Computed values

Within r2SCAN, Zn7Cd8HfSi16P32 (I-4) is found to have a max. atomic moment of 0.50 μB and a μ0M of 0.02 T.

Within r2SCAN, Ir3Fe13 (P4/mmm) is found to have a max. atomic moment of 2.99 μB, a μ0M of 2.27 T, a modulus of the electron spin polarization P(EF) of 19 % and an energy of the lowest non-ferromagnetic order relative to the ferromagnetic state of 111 meV per magnetic atom.

Fe7Mn6 (R-3m) was studied in r2SCAN, where its max. atomic moment equals 3.80 μB, its μ0M equals 0.00 T and its modulus of the electron spin polarization P(EF) equals 0.00 %.

Mo2Cu2O5 (Pmm2) was studied in r2SCAN, where its max. atomic moment equals 0.19 μB, its μ0M equals 0.00 T and its modulus of the electron spin polarization P(EF) equals 0.00 %.

V3O4 (Fd-3m) was studied in r2SCAN (remark: the magnetic order is undecided), where its max. atomic moment equals 1.74 μB and its μ0M equals 0.00 T.

CrMgCuTe3 (C2/m) was studied in r2SCAN+rVV10 (remark: the magnetic order is undecided), where its max. atomic moment equals 3.21 μB, its μ0M equals 0.00 T and its energy of the lowest non-ferromagnetic order relative to the ferromagnetic state equals 0.0 meV per magnetic atom.

Within r2SCAN+rVV10, WTe4Cl6 (C2/c) (remark: the magnetic order is undecided) is found to have a max. atomic moment of 0.56 μB, a μ0M of 0.00 T and an energy of the lowest non-ferromagnetic order relative to the ferromagnetic state of 0.0 meV per magnetic atom.

When SrRuO3 (Pnma) is measured, the ordered moment is 1.4 μB (for Ru, neutron powder diffraction). When SrRuO3 (orthorhombic, Pnma) is measured, the saturation magnetisation is 0.25 T (0 K). Within r2SCAN, SrRuO3 (Cmcm) is found to have a max. atomic moment of 1.02 μB, a μ0M of 0.00 T and an energy of the lowest non-ferromagnetic order relative to the ferromagnetic state of -128 meV per magnetic atom.